Computed values

[DFT (r2SCAN)] Pd3Pt3Sn2Ge (P-62m): magnetic moment = 0.0 Bohr magnetons per atom
[DFT (r2SCAN)] ZrCuAl2 (R-3m): magnetic moment = 0.0 Bohr magnetons per atom
[DFT-PBE] ZrNi2ZnSb2 (I-42d): calculated density = 7.66 g/cm³, cohesion energy = 4.18 eV per atom, total DOS at the Fermi energy = 0.05 per eV per atom
[DFT-PBEsol] trigonal Al2Ge2La (P-3m1, no. 164): density of electronic states g(E) within roughly 0.2 eV on either side of the Fermi level = 0.366 states/eV per atom, unscreened plasma energy averaged over polarisation directions = 4.401 eV, bare in-plane plasma frequency ω_p,ab = 5.182 eV, ħω_p,c = 2.097 eV, ⟨ρλ⟩ (orientational average) = 17.59 10⁻¹⁶ Ω m², (ρλ)_ab = 13.04 10⁻¹⁶ Ω m²
[r2SCAN+rVV10] tetragonal C6Sr2Th (I4/mmm, no. 139): average volume per atom = 17 A^3/atom
[DFT (r2SCAN)] PbBr2 (I41/amd): calculated density = 5.04 g/cm³, energy relative to the most stable decomposition products = 43 meV per atom, cohesion energy = 2.85 eV per atom [observed: PbBr2 (Pnma): density 6.67 g/cm³, cohesive energy 2.42 eV per atom (heats of formation)]
[GFN1-xTB (tight binding)] GeSi4 (R3m), +3% uniaxial strain along [11-20]: average volume per atom = 23 A^3/atom
[DFT-PBE] O3-type CrNaO2, under an applied pressure of 5 GPa: magnetic moment = 0.8 Bohr magnetons per atom
[rev-vdW-DF2] orthorhombic Ge2SSe (Pmc2_1, no. 26), freestanding sheet, 4-layer stack: cleavage energy = 0.5 J/m²
[DFT (r2SCAN)] Nb2AsP (Imm2) (remark: doubtful: it includes the strain energy of another functional's geometry): ΔE_f = -0.9 eV per atom
[r2SCAN+rVV10] gray tin (Sn), under an applied pressure of 1 GPa: average volume per atom = 34 A^3/atom [observed: Sn (Fd-3m) at ambient pressure: volume 34.19 Å³/atom (diffraction)]
[r2SCAN+D4] monoclinic As3O2PS3 (P2_1/m, no. 11): calculated density = 3.30 g/cm³
[r2SCAN+rVV10] CuGa2O4 (I41/amd): maximum atomic magnetic moment μ_max = 0.69 μB, μ_0M_s = 0.00 T, magnetic energy difference ΔE = E_other − E_FM (lowest-energy other order) = -4 meV per magnetic atom
[DFT (r2SCAN)] Na4UO5 (I4/m): average volume per atom = 13 A^3/atom
[r2SCAN+rVV10] RbAgPSe3 (C2/m): average volume per atom = 28 A^3/atom
[DFT-PBE] tetragonal Au2Ge2La (I4/mmm, no. 139): calculated density = 10.51 g/cm³, cohesion energy = 4.17 eV per atom, total DOS at the Fermi energy = 0.30 per eV per atom
[DFT-PBEsol] VMn (Pm-3m): incompressibility = 266 GPa
[DFT (r2SCAN)] orthorhombic NOU (Pnma, no. 62): maximum atomic magnetic moment μ_max = 0.92 μB, μ_0M_s = 0.32 T, magnetic energy difference ΔE = E_other − E_FM (lowest-energy other order) = 18 meV per magnetic atom
[DFT (r2SCAN)] tetragonal Ba2CuO6W (I4/mmm, no. 139): ΔE_f = -2.5 eV per atom
[DFT-PBEsol] tetragonal O6Pb2TiZr (P4mm, no. 99) (remark: doubtful): total (electronic + ionic) dielectric constant = 128 [observed: PbZr0.5Ti0.5O3 (tetragonal perovskite, mainly c-axis oriented, slight rhombohedral content, P4mm): static permittivity 250 (film, along c, 300 K, LCR meter)]
[a learned potential, at 300 K with vibrations, on a structure that the potential relaxed and DFT didn't] hexagonal AgCaSb (P6_3mc, no. 186): V(300 K) from an ML potential including phonons = 24.77 A^3/atom [observed: AgCaSb (Pnma): volume 24.75 Å³/atom (diffraction)]
[DFT (r2SCAN)] PaNi2BC2 (I4mm): calculated density = 10.06 g/cm³, cohesion energy = 6.49 eV per atom, total DOS at the Fermi energy = 0.505 per eV per atom
[DFT-PBEsol] cubic Laves phase Rh2Y: average volume per atom = 17 A^3/atom [observed: volume 17.56 Å³/atom (diffraction)]
[SCC-DFTB (tight binding)] 4H-Ag (P6_3/mmc, no. 194), (0001) plane strained biaxially by -4.5%: average volume per atom = 18 A^3/atom [observed: unstrained Ag (P63/mmc): volume 18.04 Å³/atom (diffraction)]